Computed values

formula & space group & method & remark & result & lab value \\
\hline
monoclinic ZnIn$_2$SiN$_4$ & Pc & PET-MAD, harmonic, at constant volume, on a structure that the potential relaxed and DFT didn't & - & harmonic heat capacity at 298 K by a learned potential 141.6 J/(mol K) & - \\
orthorhombic Ca$_2$CuGeSi$_2$ & Fmmm & DFT-r2SCAN & - & convex hull distance ΔE$_{hull}$ 0.0 meV/atom; atomisation energy per atom 4.12 eV atom⁻¹; D(E$_F$) 0.13 per eV per atom; bare electronic specific heat coefficient γ 1.86 mJ/(mol K²); ρ 3.66 g/cc & - \\
tetragonal ScAuAs$_2$ & P4/nmm & DFT-r2SCAN & - & convex hull distance ΔE$_{hull}$ 169 meV/atom; atomisation energy per atom 3.95 eV atom⁻¹; D(E$_F$) 0.33 per eV per atom; bare electronic specific heat coefficient γ 3.08 mJ/(mol K²); ρ 8.70 g/cc; formation energy per atom including spin-orbit coupling -0.651 eV atom⁻¹ & - \\
tetragonal Sc$_4$AuGa$_3$ & P4/mmm & DFT-r2SCAN & - & convex hull distance ΔE$_{hull}$ 40 meV/atom; atomisation energy per atom 4.19 eV atom⁻¹; D(E$_F$) 0.53 per eV per atom; bare electronic specific heat coefficient γ 10.00 mJ/(mol K²); ρ 6.44 g/cc; formation energy per atom including spin-orbit coupling -0.697 eV atom⁻¹ & - \\
tetragonal LuInN$_2$ & I4$_1$/amd & DFT-PBEsol & - & third-law entropy at 298.15 K 99.12 J/(mol K) & - \\
a-B–Al–Y–O (18 at.% B, 12.8 at.% Al, 9.2 at.% Y and 60 at.% O) & - & r²SCAN+rVV10 & a learned potential made the glass & vibrational entropy (300 K) 1.78 k_B per atom; zero-point energy per atom 102 meV/atom & - \\
K4Y3MnS8 & R-3m & r²SCAN+rVV10 & - & convex hull distance ΔE$_{hull}$ 55 meV/atom; atomisation energy per atom 4.69 eV atom⁻¹; D(E$_F$) 0.19 per eV per atom; bare electronic specific heat coefficient γ 7.0 mJ/(mol K²); ρ 3.12 g/cc & - \\
orthorhombic Sc$_3$Rh & Pnma & DFT-r2SCAN & - & convex hull distance ΔE$_{hull}$ 9 meV/atom; atomisation energy per atom 4.94 eV atom⁻¹; D(E$_F$) 0.81 per eV per atom; bare electronic specific heat coefficient γ 7.60 mJ/(mol K²); ρ 4.63 g/cc & - \\
hexagonal KSr$_5$Mn$_6$O$_{18}$ & P6$_3$/mcm & r²SCAN, harmonic, at constant volume & - & harmonic heat capacity C$_V$ at 298 K (r2SCAN) 585 J/(mol K) & - \\
tetragonal ScFe$_4$P$_2$ & P4$_2$/mnm & PBEsol+DMFT & - & linear specific heat coefficient γ 37.373 mJ/(mol K²) & - \\
monoclinic K$_3$Ce$_2$HfS$_6$ & C2/m & r²SCAN+rVV10 & - & convex hull distance ΔE$_{hull}$ 45 meV/atom; atomisation energy per atom 5.01 eV atom⁻¹; D(E$_F$) 0.48 per eV per atom; bare electronic specific heat coefficient γ 13.6 mJ/(mol K²); ρ 4.13 g/cc; formation energy per atom including spin-orbit coupling -1.961 eV atom⁻¹ & - \\
AuSn$_2$ in which Ni and Al respectively replace 4 of 8 Au and 8 of 16 Sn atoms & - & DFT-r2SCAN & it fails the test of stability & volume change on formation from the elements 0.922 %; formation enthalpy -0.206 eV/atom; ΔE vs. competing phases 0.19 eV/atom & - \\
orthorhombic La$_2$YZnTe$_5$ & Cmc2$_1$ & r²SCAN+rVV10 & - & convex hull distance ΔE$_{hull}$ 58 meV/atom; atomisation energy per atom 4.52 eV atom⁻¹; D(E$_F$) 0.24 per eV per atom; bare electronic specific heat coefficient γ 5.13 mJ/(mol K²); ρ 6.47 g/cc; formation energy per atom including spin-orbit coupling -1.512 eV atom⁻¹ & - \\
SbOF3 & P-1 & r²SCAN+rVV10 & - & S$_{vib}$(50 K) 13.5 J/(mol K); S$_{vib}$(100 K) 36.5 J/(mol K); S$_{vib}$(200 K) 80.0 J/(mol K); S$_{vib}$(298 K) 115.0 J/(mol K); S$_{vib}$(600 K) 190.0 J/(mol K); S$_{vib}$(1000 K) 251.0 J/(mol K) & - \\
SrCo2N2 & Ibam & DFT-r2SCAN & - & convex hull distance ΔE$_{hull}$ 39 meV/atom; atomisation energy per atom 4.52 eV atom⁻¹; D(E$_F$) 0.20 per eV per atom; bare electronic specific heat coefficient γ 2.40 mJ/(mol K²); ρ 5.17 g/cc & - \\
orthorhombic Ca$_2$Pt$_2$In & Immm & DFT-r2SCAN & - & convex hull distance ΔE$_{hull}$ 21 meV/atom; atomisation energy per atom 4.55 eV atom⁻¹; D(E$_F$) 0.43 per eV per atom; bare electronic specific heat coefficient γ 5.05 mJ/(mol K²); ρ 8.62 g/cc; formation energy per atom including spin-orbit coupling -0.938 eV atom⁻¹ & - \\
orthorhombic Sr$_2$SiSe$_4$ & Ama2 & r²SCAN+rVV10 & - & S$_{vib}$(50 K) 42.7 J/(mol K); S$_{vib}$(100 K) 109.2 J/(mol K); S$_{vib}$(200 K) 203.7 J/(mol K); S$_{vib}$(298 K) 266.7 J/(mol K); S$_{vib}$(600 K) 384.3 J/(mol K); S$_{vib}$(1000 K) 472.5 J/(mol K) & - \\
PrPd2O4 & I41/a, no. 88 & DFT-r2SCAN & - & convex hull distance ΔE$_{hull}$ 0.0 meV/atom; D(E$_F$) 0.55 per eV per atom; bare electronic specific heat coefficient γ 9.10 mJ/(mol K²); ρ 7.78 g/cc; total magnetization excluding 4f moments 0.31 μB per formula unit & - \\
a-InSe (atomic ratio In:Se = 17:83) & - & r²SCAN+rVV10 & a learned potential made the glass & vibrational entropy (300 K) 5.28 k_B per atom; zero-point energy per atom 23.6 meV/atom & - \\
o-ZrRuP & - & DFT-r2SCAN & - & C$_V$,m at 50 K 12.9 J/(mol K); C$_V$,m at 100 K 37.8 J/(mol K); C$_V$,m at 200 K 60.3 J/(mol K); C$_V$,m at 298 K 67.5 J/(mol K); C$_V$,m at 600 K 72.9 J/(mol K); C$_V$,m at 1000 K 74.1 J/(mol K) & - \\
a-Si:H (90 at.% Si and 10 at.% H, mass density 2.382 g cm⁻³) & - & r²SCAN+rVV10 & a learned potential made the glass & vibrational entropy (300 K) 2.32 k_B per atom; zero-point energy per atom 73.3 meV/atom & - \\
tetragonal V$_2$Ru$_3$Zn & P4/mmm & PBEsol+DMFT & - & linear specific heat coefficient γ 12.408 mJ/(mol K²) & - \\
Zr3ZnO & Cmcm & r²SCAN, harmonic & - & upper-to-lower edge frequency ratio of the lowest phonon band gap (r2SCAN, 1 if no gap) 1.57; r2SCAN ZPE 38.8 meV/atom; vibrational entropy S$_{vib}$ at 298 K (r2SCAN) 145.0 J/(mol K) & - \\
orthorhombic Mg$_2$ZnIn & Pmmm & DFT-r2SCAN & - & convex hull distance ΔE$_{hull}$ 75 meV/atom; atomisation energy per atom 1.89 eV atom⁻¹; D(E$_F$) 0.34 per eV per atom; bare electronic specific heat coefficient γ 3.24 mJ/(mol K²); ρ 4.72 g/cc & - \\
V4HfSiN2 & P-6m2 & PBEsol+DMFT & - & linear specific heat coefficient γ 20.280 mJ/(mol K²) & - \\
tetragonal Ag$_2$CoF$_6$ & P4$_2$/mnm & DFT-r2SCAN & - & convex hull distance ΔE$_{hull}$ 21 meV/atom; atomisation energy per atom 3.42 eV atom⁻¹; D(E$_F$) 0.37 per eV per atom; bare electronic specific heat coefficient γ 7.83 mJ/(mol K²); ρ 5.18 g/cc & - \\
monoclinic Ba$_3$Au$_8$Bi$_3$ & C2/m & r²SCAN+rVV10 & - & convex hull distance ΔE$_{hull}$ 66 meV/atom; atomisation energy per atom 3.73 eV atom⁻¹; D(E$_F$) 0.34 per eV per atom; bare electronic specific heat coefficient γ 11.1 mJ/(mol K²); ρ 11.93 g/cc; formation energy per atom including spin-orbit coupling -0.506 eV atom⁻¹ & - \\
LuNiPb & P63mc & PBEsol+DMFT & - & linear specific heat coefficient γ 9.621 mJ/(mol K²) & - \\
CoCuAl2 & Cmme & PBEsol+DMFT & - & linear specific heat coefficient γ 1.228 mJ/(mol K²) & - \\
RbIn3Cr2O8(OH)6 & R-3m & DFT-r2SCAN & - & S$_{vib}$(50 K) 49 J/(mol K); S$_{vib}$(100 K) 148 J/(mol K); S$_{vib}$(200 K) 333 J/(mol K); S$_{vib}$(298 K) 484 J/(mol K); S$_{vib}$(600 K) 822 J/(mol K); S$_{vib}$(1000 K) 1108 J/(mol K) & - \\
vysotskite (PdS) & - & DFT-r2SCAN & - & C$_V$,m at 50 K 10.0 J/(mol K); C$_V$,m at 100 K 23.4 J/(mol K); C$_V$,m at 200 K 38.6 J/(mol K); C$_V$,m at 298 K 44.2 J/(mol K); C$_V$,m at 600 K 48.4 J/(mol K); C$_V$,m at 1000 K 49.4 J/(mol K) & heat capacity 10.374 cal/(mol K) (298 K) \\
orthorhombic LaAl & Cmcm & r²SCAN with the coupling to phonons & - & Sommerfeld coefficient γ (r2SCAN, SOC-corrected where applicable) 1.85 mJ/(mol K²) & Sommerfeld coefficient 2 mJ/(mol K²) (from the low-temperature heat capacity, on a single crystal) \\